Calculated properties

| Crystal | Space group | Case | Method | Remark | Result | observed |
|---|---|---|---|---|---|---|
| HfGa2 on BeTe(110) | - | - | r2SCAN with HSE06 band edges | this method failed its lab check | electron barrier 1.78 eV; hole barrier 0.63 eV | - |
| C11H13NO | P2_1, No. 4 | - | r2SCAN+rVV10 | - | quadrupole coupling size (N) 3.03 MHz; highest NQR line (N) 2.51 MHz | - |
| Ba8RhPd5 | I-4, No. 82 | - | r2SCAN | - | states at the Fermi level per eV per atom of its element (Ba 5d) 0.67; states at the Fermi level per eV per atom of its element (Rh 4d) 0.26; states at the Fermi level per eV per atom of its element (Pd 4d) 0.069 | - |
| Nb3CoAl3Ge2 | P-62m | - | r2SCAN | - | colour CIELAB (L*) 80; colour CIELAB (a*) -1; colour CIELAB (b*) 7; colour CIELAB (C*) 7 | - |
| LiYSTe | P3m1, No. 156 | - | r2SCAN | - | lowest optical phonon at the zone centre (negative if imaginary) 98.95 cm⁻¹ | - |
| Y2Sc2ZrP3 | P2_1/c, No. 14 | - | r2SCAN | the magnetic order is undecided | largest atomic moment 0.12 μB; magnetisation 0.03 T; size of the spin polarisation at Fermi level 5 %; lead of parallel spins over the best other order 1 meV per magnetic atom | - |
| Zn2SiO4-V | Imma, No. 74 | gallium-on-silicon substitution, 1 in 4 | BEEF-vdW | doubtful | net spin moment of the cell 0.499 μB; largest spin moment on one atom 0.079 μB | - |
| WAlSi | P3_212, No. 153 | - | r2SCAN | - | field gradient Vzz (Si) -1.95 ×10²¹ V/m²; field gradient's asymmetry (Si) 0.02 | - |
| ScNi2Cu4 | I4/mmm | - | r2SCAN | - | permittivity at 633 nm (ε1) -5.8; permittivity at 633 nm (ε2) 19 | - |
| MgAl2Te2Se2 | P1 | - | r2SCAN+rVV10 | - | mean on site force constant (Mg) 86 N/m; mean on site force constant (Al) 155 N/m; mean on site force constant (Te) 115 N/m; mean on site force constant (Se) 123 N/m | - |
| Pd9Ga2Sb | P4/mmm, No. 123 | - | r2SCAN | - | field gradient Vzz (Ga) 0.01 ×10²¹ V/m²; field gradient Vzz (Sb) 2.52 ×10²¹ V/m²; field gradient's asymmetry (Sb) 0.00; quadrupole coupling size (Sb) 33.0 MHz; highest NQR line (Sb) 9.91 MHz | - |
| Hf3ZrCo2 | Fmm2, No. 42 | - | r2SCAN | - | volume 18 Å³ per atom | - |
| L12 Ni3Ge | Pm-3m | - | r2SCAN | - | energy of formation -0.2 eV per atom | formation enthalpy = -117 kJ/mol |
| Pd2GaAl | P2_1, No. 4 | - | r2SCAN | - | absorption of a small sphere in water (400 to 700 nm) 16 μm²/μm³; absorption of a small sphere in water (700 to 1350 nm) 5.5 μm²/μm³ | - |
| Cd2GeSe4 | I-4, No. 82 | - | r2SCAN+rVV10 shifted to the HSE06 gap | - | refractive index at long wavelengths 2.65; electronic permittivity 7.00; refractive index at 589 nm 3.00; birefringence at long wavelengths 0.001; birefringence at 589 nm 0.055; onset of direct absorption at 1 per μm 1.97 eV | - |
| Gd3(BO3)2F3 | C2/c, No. 15 | - | HSE06 | - | calculated least direct gap 7.42 eV | - |
| C18H14F4I2N2S2 | P-1, No. 2 | - | r2SCAN+rVV10 | - | quadrupole coupling size (S) 27.5 MHz; highest NQR line (S) 14.9 MHz; field gradient Vzz (I) 125 ×10²¹ V/m²; field gradient's asymmetry (I) 0.01; quadrupole coupling size (I) 2083 MHz; highest NQR line (I) 625 MHz | - |
| BN | F-43m, No. 216 | +1.5% shear strain between [110] and [001] | non-SCC DFTB (tight binding) | - | lowest optical phonon at the zone centre (negative if imaginary) 837.4 cm⁻¹ | - |
| CdSbP | C2, No. 5 | at 600 K | r2SCAN+rVV10 | - | frequency below which heat is carried (50%) 27 cm-1; frequency below which heat is carried (90%) 73 cm-1 | - |
| ZrMnCoP2 | I-4m2 | - | r2SCAN | - | resistivity times mean free path along worst axis 15.9 ×10⁻¹⁶ Ω m² | - |
| Hf4IrAu | P4/mmm, No. 123 | +3% uniaxial strain along [001] | LDA | - | density of states within about 0.2 eV of the Fermi level 0.520 states/eV per atom; uniaxial stress, positive in tension 3.050 GPa | - |
| Yb on top of AlGaN2(000-1) | - | - | r2SCAN with HSE06 band edges | this method failed its lab check | electron barrier 1.52 eV; hole barrier 2.67 eV | - |
| C4H14N16O2 | P-1, No. 2 | - | r2SCAN+rVV10 shifted to the HSE06 gap | - | refractive index at 589 nm (at 29° from a) 1.48; refractive index at 589 nm (at 37° from b) 1.83; refractive index at 589 nm (at 42° from c) 1.98 | - |
| antiperovskite Sc3InN | Pm-3m | -3.6% uniaxial strain along [110] | r2SCAN | - | volume 17 Å³ per atom | unstrained Sc3InN (Pm-3m): volume = 17.60 Å³/atom (diffraction) |
| Sc2SnN | - | (11-20) surface slab, about 10 Å thick (on the ordered crystal's own axes), with Y for the outermost Sc | HSEsol | - | density of states within about 0.2 eV of the Fermi level 0.377 states/eV per atom | - |
| Sr2ScCrAsO3 | P4/nmm | (101) surface | r2SCAN | - | surface energy 1.0 J/m² | - |
| Ta3VW4 | P4/mmm, No. 123 | - | r2SCAN | - | states at Fermi level with spin-orbit coupling 0.80 per eV per atom; cohesive energy with spin-orbit coupling 7.26 eV/atom | - |
| Cd3BeTe4 | P-43m, No. 215 | - | r2SCAN+rVV10 | without LO-TO splitting | top optical phonon 394 cm⁻¹ | - |
| La6Ir3Pt | P2_1/m, No. 11 | - | r2SCAN | - | plasma frequency 2.01 eV; rms Fermi velocity 2.69 ×10⁵ m/s; resistivity times mean free path 35.3 ×10⁻¹⁶ Ω m²; lowest plasma frequency 1.92 eV; highest plasma frequency 2.10 eV; resistivity times mean free path along best axis 33.5 ×10⁻¹⁶ Ω m² | - |
| LiZnBeAlS4 | Pc | (010) surface | r2SCAN | - | surface energy 0.4 J/m² | - |
| CsCuTiSe3 | P2_1/m, No. 11 | - | r2SCAN+rVV10 shifted to the HSE06 gap | - | refractive index at long wavelengths 3.04; electronic permittivity 9.25; refractive index at 589 nm 3.31; birefringence at long wavelengths 0.766; birefringence at 589 nm 0.827; onset of direct absorption at 1 per μm 0.87 eV | - |
| LaSc3Au2 | Pmc2_1, No. 26 | - | r2SCAN | - | energy of formation -0.6 eV per atom | - |